Crystal; Symmetry; Case; Method; Remark; Result; experiment
NbOF3; P42/mnm; -; HSE06 hybrid DFT; -; "computed direct band gap 5.06 eV; computed electronic band gap E_g with SOC included 4.89 eV"; -
PdLa3Ba; Pm-3m; -; DFT-LDA; -; volume per atom 37.4 Å³/atom; -
Bi14O16(SeO4)5; C2; -; r2SCAN meta-GGA; -; "upper-bound estimate of the polarization reversal barrier E_b 113 meV atom⁻¹; upper limit on the depth of the polar energy well 113 meV atom⁻¹; energy difference ΔE (non-polar reference minus polar structure) 113 meV atom⁻¹"; -
ordered Sn0.25Ge0.25Si0.5O2; P2/m; neutral Ge vacancy defect, cell size N_atoms = 48; DD-r²SCANH; -; "computed maximum gap around the Fermi energy 2.488 eV; computed highest occupied to lowest unoccupied eigenvalue gap 0.660 eV; net spin magnetization integrated over the cell 4 Bohr magnetons; highest spin moment of any atom 0.807 Bohr magnetons"; -
chalcopyrite ZnGeP2; I-42d; -1% biaxial strain parallel to (001); PET-OMat-S+D3(BJ) (machine-learned potential); -; volume per atom 19.5 Å³/atom; unstrained ZnGeP2 (I-42d): volume = 20.05 Å³/atom (diffraction)
Mg2HfTiRh4; P4/mmm; -; r2SCAN meta-GGA; -; volume per atom 15.2 Å³/atom; -
Zn6MgCa2; P-3m1; -; r2SCAN meta-GGA; -; "L* value 92; a* value -1; color parameter b* 7; CIELAB chroma 7"; -
amorphous Al42.86O42.86N14.29; -; -; r²SCAN+rVV10; "a learned potential made the glass; this method failed its lab check; its conductivities tend to be low"; vibrational thermal conductivity at 600 K in the Allen–Feldman model 1.95 W/mK; -
Sn2CuPdLa(010) surface; P21/m; 8.9 Å thick; r2SCAN meta-GGA; -; WF 4.08 eV; -
Ag3Mg2; C2/m; -; r2SCAN meta-GGA; -; Ag-4d N(E_F) per eV per Ag atom 0.026; -
NaSrSb; F-43m; -; DFT (PBEsol); -; ε(0) 10.3; -
Zn2PtCa; Cmcm; -; r2SCAN meta-GGA; -; volume per atom 18.9 Å³/atom; -